Calculated properties

Al1 Mo1 Ti2 in Fm-3m by PBEsol, harmonic => ratio of the lowest phonon gap's upper edge to its lower (1 if there is no gap) by PBEsol 1.14, zero-point energy by PBEsol 41.2 meV per atom, vibrational entropy at 298 K by PBEsol 105.2 J/(mol K), harmonic heat capacity at 298 K by PBEsol 90.0 J/(mol K)
tetragonal RbCrF3 perovskite in I4/mcm, element: Cr by PET-OMat, harmonic (on a structure that the potential relaxed and DFT didn't) => ratio of the lowest phonon gap's upper edge to its lower (1 if there is no gap) by a learned potential 1, zero-point energy by a learned potential 36.0 meV per atom, vibrational entropy at 298 K by a learned potential 167.0 J/(mol K), harmonic heat capacity at 298 K by a learned potential 113.5 J/(mol K), mean frequency of Cr's vibrations by a learned potential 228 cm⁻¹, root-mean-square displacement of Cr along one axis at 298 K by a learned potential 0.095 Å
Sn1 Te1 Zr1 in P4/nmm, element: Te by a learned potential, harmonic, at constant volume, on a structure that the potential relaxed and DFT didn't => harmonic heat capacity at 298 K by a learned potential 71.7 J/(mol K)
As1 Rh1 Zr1 in F-43m by PET-MAD, by thermodynamic integration => melting point by a universal potential 1833 K, heat of fusion by a universal potential 116.7 kJ/mol, change of volume on melting by a universal potential -0.3 %
rocksalt ScP by PET-OMAD-S (machine-learned potential) => mean linear thermal expansion coefficient at 300 K 11.44 10⁻⁶/K, mean Grüneisen parameter at 300 K 1.674, heat capacity at constant pressure at 300 K 44.86 J/(mol K), entropy at 298.15 K 46.98 J/(mol K)
Al2 In1 N1 P2 in P3m1 by PET-OMAD-S (machine-learned potential) => lowest optical phonon at the zone centre (negative if imaginary) 69.06 cm⁻¹, mean linear thermal expansion coefficient at 300 K 3.869 10⁻⁶/K, thermal expansion coefficient across the c axis at 300 K 4.371 10⁻⁶/K, thermal expansion coefficient along the c axis at 300 K 2.865 10⁻⁶/K, mean Grüneisen parameter at 300 K 0.595, heat capacity at constant pressure at 300 K 122.04 J/(mol K)
Cd1 Pb3 Se4 in R-3m by DFT-PBEsol => lowest optical phonon at the zone centre (negative if imaginary) 41.15 cm⁻¹, mean linear thermal expansion coefficient at 300 K 18.69 10⁻⁶/K, mean Grüneisen parameter at 300 K 2.138, heat capacity at constant pressure at 300 K 203.28 J/(mol K), entropy at 298.15 K 392.88 J/(mol K)
Cu in Fm-3m by PET-OMAD-S (machine-learned potential) => mean linear thermal expansion coefficient at 300 K 15.73 10⁻⁶/K, mean Grüneisen parameter at 300 K 2.082, heat capacity at constant pressure at 300 K 24.19 J/(mol K), entropy at 298.15 K 31.73 J/(mol K); vs experimental value: linear thermal expansion coefficient = 17 10⁻⁶/K (mean value), Grüneisen parameter = 1.96 (fcc, 298 K, from expansion, compressibility and heat capacity), heat capacity = 24.5 J/(mol K) (fcc, 293 K), standard entropy = 33.2 J/(mol K) (298 K)
rocksalt CsCl in Fm-3m by DFT-PBEsol => mean linear thermal expansion coefficient at 300 K 35.39 10⁻⁶/K, mean Grüneisen parameter at 300 K 1.588, heat capacity at constant pressure at 300 K 51.70 J/(mol K), entropy at 298.15 K 104.54 J/(mol K); vs experimental value: CsCl (Pm-3m): linear thermal expansion coefficient = 54 10⁻⁶/K (polycrystal, 273 K), Grüneisen parameter = 1.97 (at normal volume (V/V0 = 1)), heat capacity = 52.5 J/(mol K) (298.15 K), standard entropy = 101 J/(mol K) (298.15 K, evaluated compilation)
P2 Pd1 Rb1 Tl1 in Cmcm, element: Rb by r²SCAN, harmonic, at constant volume => harmonic heat capacity at 298 K by r2SCAN 117.5 J/(mol K)
TaHfC2 in P-3m1 by DFT-PBEsol => lowest optical phonon at the zone centre (negative if imaginary) 47.62 cm⁻¹, mean linear thermal expansion coefficient at 300 K 5.779 10⁻⁶/K, thermal expansion coefficient across the c axis at 300 K 4.978 10⁻⁶/K, thermal expansion coefficient along the c axis at 300 K 7.382 10⁻⁶/K, mean Grüneisen parameter at 300 K 1.717, heat capacity at constant pressure at 300 K 79.76 J/(mol K); vs experimental value: TaHfC2 (alloy, Fm-3m): linear thermal expansion coefficient = 7.41 10⁻⁶/K (95.7% dense, 298 to 2273 K)
cristobalite-like GeSe<sub>2</sub> in I-42d by DFT-PBEsol => lowest optical phonon at the zone centre (negative if imaginary) 47.10 cm⁻¹, mean linear thermal expansion coefficient at 300 K 12.24 10⁻⁶/K, mean Grüneisen parameter at 300 K 0.398, heat capacity at constant pressure at 300 K 70.83 J/(mol K), entropy at 298.15 K 118.29 J/(mol K); vs experimental value: GeSe2 (amorphous): linear thermal expansion coefficient = 16 10⁻⁶/K (300 to 500 K, glass, below Tg); GeSe2 (phase not stated): heat capacity = 71.7 J/(mol K) (298.15 K, adiabatic calorimetry), standard entropy = 112.6 J/(mol K) (298.15 K)
Ta1 W1 in Pm-3m by DFT-PBEsol => mean linear thermal expansion coefficient at 300 K 5.241 10⁻⁶/K, mean Grüneisen parameter at 300 K 1.715, heat capacity at constant pressure at 300 K 49.00 J/(mol K), entropy at 298.15 K 69.62 J/(mol K)
Be1 S3 Zn2 in P3m1 by PET-OMAD-S (machine-learned potential) => entropy at 298.15 K 149.52 J/(mol K)
Cd4 Ga1 Pd3 in I4/mcm by PBEsol, quasi-harmonic to first order, at constant pressure, with the electrons' part, if any => heat capacity at constant pressure at 300 K by PBEsol 201.6 J/(mol K)
H5 Ni1 Ti4 in Imm2, element: H by a learned potential, harmonic, at constant volume, on a structure that the potential relaxed and DFT didn't => harmonic heat capacity at 298 K by a learned potential 125 J/(mol K)